Simulation summary

At the HSE06 level, KSrInAs₂ (space group C2/m) shows a computed E_gap of 0.78 eV. According to HSE06, the (100) surface of RbNaS (space group P4/nmm) (ending in RbNaS over RbNaS, from the bulk band edges) has a surface IP of 4.35 eV. At the r²SCAN level, BaSr4Pd2 (space group Ima2) shows a Fermi-level density of states of 0.62 per eV per atom. At the r2SCAN + SOC level, B20 CoSi (space group P2₁3) (remark: The undoped crystal's own electrons and holes change the coefficient by 10 μV/K or more up to 10²¹ per cm³ at 300 K, up to 10²¹ at 600 K and up to 10²¹ at 900 K, and the second set's often at heavier doping and lower temperature too. Those values, of which some even have their sign reversed, hang on the overlap, and on giving electrons and holes the same relaxation time. HSE06 gives these bands no gap) shows an intrinsic conductivity normalised by the relaxation time τ at 300 K of 15 ×10¹⁸ per Ω m s, an intrinsic conductivity normalised by the relaxation time τ at 600 K of 23 ×10¹⁸ per Ω m s and an intrinsic conductivity normalised by the relaxation time τ at 900 K of 34 ×10¹⁸ per Ω m s. According to r2SCAN+rVV10, FeTa4Se4 (space group Pbam) has a shortest Fe–Fe bond length of 2.33 Å, a distance between the nearest iron and tantalum atoms of 2.58 Å and a distance between the nearest tantalum and selenium atoms of 2.64 Å. At the r²SCAN level, Y₆PtAu₅ (space group Immm) shows a Drude plasma frequency of 4.86 eV, a Fermi-surface rms average of v_F of 6.24 ×10⁵ m/s, a bulk resistivity × electron mean free path of 13.6 ×10⁻¹⁶ Ω m², a minimum plasma energy ħω_p of 4.66 eV, an ω_p,max of 5.03 eV and a resistivity scaling figure of merit ρλ for the best axis of 12.7 ×10⁻¹⁶ Ω m². At the r²SCAN level, Sr₂Be₂Si₁₅ (space group R3) shows a ΔE_f of -0.04 eV per atom. According to r²SCAN, In₁₅SnO₂₄ (space group R3̄) has a mean Bader basin volume V_Bader of In of 12.6 Å^3, a mean Bader basin volume V_Bader of Sn of 10.7 Å^3 and a mean Bader basin volume V_Bader of O of 13.6 Å^3. At the r2SCAN+rVV10 with HSE06 band edges level, a sulfur vacancy defect (VS) in rock-salt SrS (remark: further charges may be stable) shows an emission FWHM at 300 K for electron capture in charge state +2 of 0.38 eV. According to HSE06, silver incorporated on the lithium sublattice (AgLi) in LiLa₂FeO₆ (space group R3̄) (site fraction 1/4) (remark: not the ground state) has a computed E_gap (HOMO-LUMO) of 0.568 eV, a net spin magnetic moment per cell of 12 μB and a largest atomic spin magnetic moment of 2.797 μB. At the r2SCAN+rVV10 level, RaPa2S6 (space group P-31m) shows an electron density-of-states effective mass of 5.6 mₑ, an effective conduction band density of states (300 K) of 3.3e+20 cm^-3, a gap to the next-higher conduction band of 0.00 eV, a hole mass of 0.82 mₑ, a density of states effective mass of holes of 0.80 mₑ and a N_V (300 K) of 1.8e+19 cm^-3. At the RPBE level, K₃SmAs₂S₈ (space group C2/c) shows a ΔE_f of -0.89 eV per atom. At the r²SCAN level, La₃Mg₄Ga₄ (space group Immm) shows an EFG tensor eigenvalue V_zz for Mg of -0.57 ×10²¹ V/m², a Mg-site field-gradient asymmetry parameter of 0.39, a magnitude of e²qQ/h at the Mg site of 2.74 MHz and a highest-frequency Mg NQR line of 0.799 MHz. According to PBEsol, scheelite-type BaWO4 (space group I41/a) has a ΔE_f of -2.70 eV per atom. Experimentally, it has a formation enthalpy of -402 kcal/mol (298 K). According to r²SCAN, MgHfZr4N6 (space group R-3m) has a shear modulus of 163 GPa and an elastic modulus of 397 GPa. At the r²SCAN level, Y₁₀Al₃Sb₃ (space group P6̄2m) shows a ΔE_f of -0.75 eV per atom. According to HSE06, ZrGeMoO₆ (space group P4₂nm) has a highest Mo on-site moment magnitude within atom-centered spheres of 1.08 μB. At the r²SCAN level, Zr2Co3Ga4 (space group Fmmm) shows an elastic tensor component C11 of 228 GPa, an elastic tensor component C12 of 86.6 GPa, an elastic tensor component C13 of 43.7 GPa, an elastic tensor component C22 of 246 GPa, an elastic tensor component C23 of 80.8 GPa and an elastic tensor component C33 of 276 GPa. At the r²SCAN level, NiRhSe₆ (space group P1̄) shows an elastic tensor component C11 of 143 GPa, an elastic tensor component C12 of 27.3 GPa, an elastic tensor component C13 of 19.0 GPa, an elastic tensor component C22 of 146 GPa, an elastic tensor component C23 of 2.5 GPa and an elastic tensor component C33 of 54.6 GPa. At the r²SCAN level, a (114) slab of HgBeS₂ (space group I4̄2d) shows a specific surface energy of 0.54 J m-2. At the PBEsol level, GeO₂ (space group Ima2) (+2% [100] uniaxial strain, lateral dimensions fixed) shows a minimum optical phonon frequency ω_min at the Γ point (imaginary modes negative) of 78.80 cm⁻¹, a mean high-frequency relative permittivity of 2.465 and a direction-averaged n(0) of 1.570. Measurements on unstrained GeO2 (P42/mnm) find an electronic permittivity of 4.4 (along c). Measurements on unstrained GeO2 (amorphous) find a refractive index of 1.61 (at 587.1 nm). At the r²SCAN level, Ti3In (space group Pm-3n) shows an imaginary part of the interband dielectric function at 0.5 eV of 82, an imaginary part of the interband dielectric function at 0.75 eV of 58, an imaginary part of the interband dielectric function at 1 eV of 45, an imaginary part of the interband dielectric function at 1.25 eV of 36, an imaginary part of the interband dielectric function at 1.5 eV of 27 and an imaginary part of the interband dielectric function at 2 eV of 22. According to r²SCAN, Mg₅TiPt₆ (space group Immm) has a real part of the dielectric function at 633 nm of -7.6 and an imaginary part of the dielectric constant at a wavelength of 633 nm of 22. According to r²SCAN, ZrCuSiAs-type LaMnAsO (space group P4/nmm) (at 600 K) has a median free path ℓ of the phonons that carry heat of 18 nm, a κ-weighted median phonon speed of 2.4 km/s and a median τ_ph (heat carriers) of 7.9 ps. At the r2SCAN+rVV10 level, a (001) slab of NaCdSb (space group Pnma) (top layer Na, then Sb) shows a specific surface energy of 0.53 J m-2. At the HSE06 level, LaMgON (space group Pca21) shows an ε_inf of 4.93, a n of 2.22, a birefringence of 0.180, a sub-bandgap reflectance of 0.143 and an electronic part of the polarisability (α_el) of 8.51 Å³ per formula unit. According to r2SCAN+U, BaV3O8 (space group P-1) has a one-dimensional rms displacement of Ba atoms at 298 K of 0.124 Å, a one-dimensional rms displacement of V atoms at 298 K of 0.085 Å and a one-dimensional rms displacement of O atoms at 298 K of 0.108 Å. According to r²SCAN, Ca₂RhPdP₂ (space group Pmc2₁) has an elastic tensor component C11 of 114 GPa, an elastic tensor component C12 of 50.5 GPa, an elastic tensor component C13 of 51.7 GPa, an elastic tensor component C22 of 216 GPa, an elastic tensor component C23 of 80.1 GPa and an elastic tensor component C33 of 176 GPa. At the r2SCAN+rVV10 level, CsLuAgTe₃ (space group Cmcm) shows a mean Bader basin volume V_Bader of Cs of 38.1 Å^3, a mean Bader basin volume V_Bader of Ag of 22.4 Å^3, a mean Bader basin volume V_Bader of Lu of 15.6 Å^3 and a mean Bader basin volume V_Bader of Te of 43.1 Å^3. According to r²SCAN, Co₃Ni₂Ir₃ (space group C2/m) has a 3d orbital population per Co atom (occupied states) of 7.7, an E_F-referenced center of mass of the occupied Co 3d partial DOS of -2.84 eV, a 3d orbital population per Ni atom (occupied states) of 8.8, an E_F-referenced center of mass of the occupied Ni 3d partial DOS of -2.25 eV, a 5d orbital population per Ir atom (occupied states) of 8.0 and an E_F-referenced center of mass of the occupied Ir 5d partial DOS of -3.56 eV. At the r²SCAN level, Fe₅Al₆ (space group Immm) shows a computed E_gap of 0.00 eV. According to r2SCAN+rVV10, TlPdBr₃ (space group C2/c) has a distance between the nearest palladium and bromine atoms of 2.45 Å and a distance between the nearest thallium and bromine atoms of 3.29 Å.